Simulation summary

Sc3Zr3MnTe2 [P-62m] / r2SCAN / zz component of the Sc electric-field-gradient tensor in its principal axis system: -4.16 ×10²¹ V/m² / asymmetry parameter of the electric field gradient at Sc: 0.29 / Sc NQCC (absolute value): 22.1 MHz / Sc NQR frequency ν_NQR (highest line): 4.70 MHz / zz component of the Zr electric-field-gradient tensor in its principal axis system: -3.10 ×10²¹ V/m² / asymmetry parameter of the electric field gradient at Zr: 0.60
C9H10N2OS [P2_1] / HSE06 / calculated energy band gap: 3.60 eV
sodium nickel fluoride (NaNiF3) [Pnma] / r2SCAN+U / net magnetic moment μ: 0.00 Bohr magnetons per atom [observed: NaNiF3 (phase not stated): saturation moment per atom 0.0118 μB (in a saturating field, 77 K, weak ferromagnetic moment of canted antiferromagnet)]
Ca2MgPt4Sn3 [P-4m2] / r2SCAN / width of the photon-energy range with hyperbolic dispersion: 0.00 eV / ⟨ε2^inter⟩ (800–2500 nm): 37
Sb2Te(0001) grown on hexagonal CuAlO2(10-10) / r2SCAN+rVV10 (remark: this method failed a lab check: work of separation) / separation work: 0.45 J m-2
NaEuTi2O6 [Pmn2_1] / r2SCAN / zz component of the Na electric-field-gradient tensor in its principal axis system: 0.68 ×10²¹ V/m² / asymmetry parameter of the electric field gradient at Na: 0.90 / Na NQCC (absolute value): 1.71 MHz / Na NQR frequency ν_NQR (highest line): 0.966 MHz / zz component of the Ti electric-field-gradient tensor in its principal axis system: 1.15 ×10²¹ V/m² / asymmetry parameter of the electric field gradient at Ti: 0.49
Sc3Te4 [C2/m], (110) surface, 11.6 Å film / PBEsol / surface energy: 0.66 J m-2
LiZrPtGa [F-43m], (110) surface, 11.1 Å film / PBEsol / surface energy: 1.83 J m-2
NiZrO3 [R-3] / MACE-MPA-0 (machine-learned potential) / V/N: 11.8 Å^3/atom
Au3AgZn4 [R-3m], pressure: 5 GPa / r2SCAN+SOC / V/N: 15.0 Å^3/atom
Sr3B2Se6 [C2/c] / r2SCAN+rVV10 shifted to the HSE06 gap / calculated E_onset − Eg: 0.81 eV / direct optical absorption onset E_onset at 10 μm⁻¹: 3.97 eV / direct contribution to the absorption coefficient at 589 nm: 0.00 per μm / photovoltaic efficiency limit of a 0.5 μm film from direct optical transitions: 1.9 %
BeSiAsP [Cc], O on P's site / r2SCAN with HSE06 band edges / E_ZPL (hole capture, initial charge 0): 1.04 eV / classical activation barrier to radiationless hole capture at a centre of charge 0: 0.01 eV
Ti2Rh5Ge [Pbam] / r2SCAN / zz component of the Ti electric-field-gradient tensor in its principal axis system: -1.45 ×10²¹ V/m² / asymmetry parameter of the electric field gradient at Ti: 0.12 / Ti NQCC (absolute value): 8.67 MHz / Ti NQR frequency ν_NQR (highest line): 1.86 MHz / zz component of the Ge electric-field-gradient tensor in its principal axis system: 6.05 ×10²¹ V/m² / asymmetry parameter of the electric field gradient at Ge: 0.42
La3Cu3Bi4 [I-43d], interstitial La / r2SCAN+rVV10 with HSE06 band edges (remark: further charges may be stable) / no. of unpaired e⁻ (charge +4): 1
NaInS2 [R-3m] / r2SCAN / V/N: 20.9 Å^3/atom [observed: volume 20.76 Å³/atom (diffraction)]
KSr2IrH8 [P-3m1] / r2SCAN / effective mass of electrons: 1.30 m_e